DFT results

According to DFT (r2SCAN), W5Nb2 (R-3m, no. 166) has an unscreened free-electron (Drude) plasma energy of 6.80 eV, a minimum principal-axis bare plasma energy ħω_p,min of 6.49 eV, an energy of the lowest plasmon mode of 15.24 eV, a −ε_1/ε_2 at 633 nm of 0.12, a total solar absorptance of an opaque surface of 36 % and a luminous transmittance of a 10 nm thick film of 19 %.
At the r²SCAN+rVV10, for the best-conducting or the mean polarisation level, Pt3S4 (Fmmm, no. 69) (remark: above a zero of ε1 at 0.74 eV that is too damped to count) shows a lowest plasmon energy ħω_p (highest-conductivity or averaged polarization) of 8.80 eV.
At the rVV10 level, cotunnite-type SrH2 shows a formation energy of -0.63 eV per atom. Measurements on it find a formation enthalpy of -176.7 kJ/mol (orthorhombic, 298 K).
At the rev-vdW-DF2 level, KInSe2 (I-4m2) shows a cell volume per atom of 29.4 Å^3/atom. As measured, KInSe2 (C2/c) has a volume of 31.17 Å³/atom (diffraction).
According to optB88-vdW, a (11-20)-oriented CuCoRhIr surface (P3m1, no. 156) (7.9 Å film) has a work function φ of 4.38 eV.
At the DFT (r2SCAN) level, InZn2Pd5Ca2 (P4/mbm, no. 127) shows an unsigned quadrupole coupling constant (QCC) of Zn of 15.1 MHz, a max. NQR freq. (Zn) of 4.52 MHz, a V_zz(In) of 1.41 ×10²¹ V/m², an EFG asymmetry parameter η at the In site of 0.00, an unsigned quadrupole coupling constant (QCC) of In of 26.4 MHz and a max. NQR freq. (In) of 4.40 MHz.
According to CHGNet 0.3.0+D3(BJ) (machine-learned potential), C2H4N4 (P2_1/c, no. 14) has a lowest optical-branch frequency at the BZ center (negative for an imaginary mode) of 21.14 cm^-1.
According to r²SCAN+U, Sr2FeAl3O8 (P21) (at 300 K) has a median free path of the heat carriers of 30 nm, a median group velocity v_g of the heat carriers of 2.9 km/s and a τ_median of heat-conducting phonons of 9.5 ps.
According to DFT (r2SCAN), GaV12Ge3 (Pmmm, no. 47) has a cell volume per atom of 13.3 Å^3/atom.
According to DFT (r2SCAN), a (110)-oriented AuLa5 surface (P4/mmm, no. 123) (10.5 Å film) has a mean density of states in a window of roughly ±0.2 eV centred on E_F of 1.335 states/eV per atom.
According to DFT (r2SCAN), a neutral native Se interstitial in Zn7CdSeTe7 (P1, no. 1) (32-atom cell, from the pure elements) has an energy of formation of 1.74 eV.
At the r²SCAN + spin-orbit coupling level, holes in HgCu2SiS4 (I-42m, no. 121) (remark: The undoped crystal's own electrons and holes change the coefficient by 10 μV/K or more up to 10¹⁸ per cm³ at 600 K and up to 10¹⁹ at 900 K, and the second set's often at heavier doping and lower temperature too. Those values, of which some even have their sign reversed, hang on the gap, and on giving electrons and holes the same relaxation time. r2SCAN usually makes a gap too narrow. HSE06 gives these bands a gap of 1.56 eV) shows a S (600 K, doping 1e+18 cm⁻³) of 711 μV/K, a S (600 K, doping 1e+19 cm⁻³) of 559 μV/K, a S (600 K, doping 1e+20 cm⁻³) of 365 μV/K and a S (600 K, doping 1e+21 cm⁻³) of 186 μV/K.
At the DFT (r2SCAN) level, Ga2La4O (I4/mmm, no. 139) shows a L* value of 77, a CIELAB a* of 1, a b* value of 2 and a chroma (C*_ab) of 2.
According to r²SCAN+rVV10, a (100)-oriented Th4GeTeSe2 surface (P4/mmm, no. 123) has a surface energy per unit area of 0.83 J m⁻².
At the hybrid DFT (HSE06) level, a pair made of Na in an interstitial position and C at the Si position in α-quartz SiO2 (P3_221, no. 154) (remark: the host may rearrange around C_Si–Na_i(-1); C_Si–Na_i can rearrange into a lower defect) shows a net spin magnetic moment m_s at defect charge -1 of 0 μ_B.
At the DFT (r2SCAN) level, Sn9Y2Ca (P4/mmm, no. 123) shows a bulk modulus of 58 GPa.
At the hybrid DFT (HSE06) level, a pair made of Mn at the Ga position and B at the Ga position in wurtzite GaN shows a binding energy E_b for E_F at the VBM (positive means attraction) of 0.37 eV, a binding energy E_b for E_F at midgap (positive means attraction) of 0.21 eV, a binding energy E_b for E_F at the CBM (positive means attraction) of 0.16 eV and a binding energy E_b for neutral pair from neutral constituents (positive means attraction) of 0.21 eV.
At the DFT (r2SCAN) level, a (11-20)-oriented AlSc3O6 surface (R-3, no. 148) (terminated by a half layer of Sc, with O beneath, from the bulk band edges) shows a CBM depth below vacuum of -0.48 eV.
At the DFT (r2SCAN) level, a (011)-oriented HfCuYS4 surface (Imma, no. 74) (terminated by a half layer of Y, with Cu beneath) shows a scalar surface stress ½ Tr f (positive if tensile) of -0.2 N/m.
At the DFT (r2SCAN) level, SnHfAs2 (P-6m2, no. 187) shows a bulk modulus of 62 GPa.
At the r²SCANh level, ordered Sc0.5Al0.5N (P-4m2, no. 115) (at 2 GPa) shows a calculated minimum direct band gap of 4.116 eV.
According to DFT (r2SCAN), GaNi4La2Sb3 (P-4m2, no. 115) has a Sb 5p PDOS per atom integrated over occupied states of 3.5 and an occupied Sb 5p band center relative to the Fermi level of -3.68 eV.
According to HSEsol, ZrSnSe4 (P2/c) has a calculated minimum direct band gap of 1.012 eV.
According to HSE06 + spin-orbit coupling, electrons in W4Zn3MgO16 (P2, no. 3) has a S (900 K, doping 1e+18 cm⁻³) of -723 μV/K, a S (900 K, doping 1e+19 cm⁻³) of -524 μV/K, a S (900 K, doping 1e+20 cm⁻³) of -328 μV/K and a S (900 K, doping 1e+21 cm⁻³) of -148 μV/K.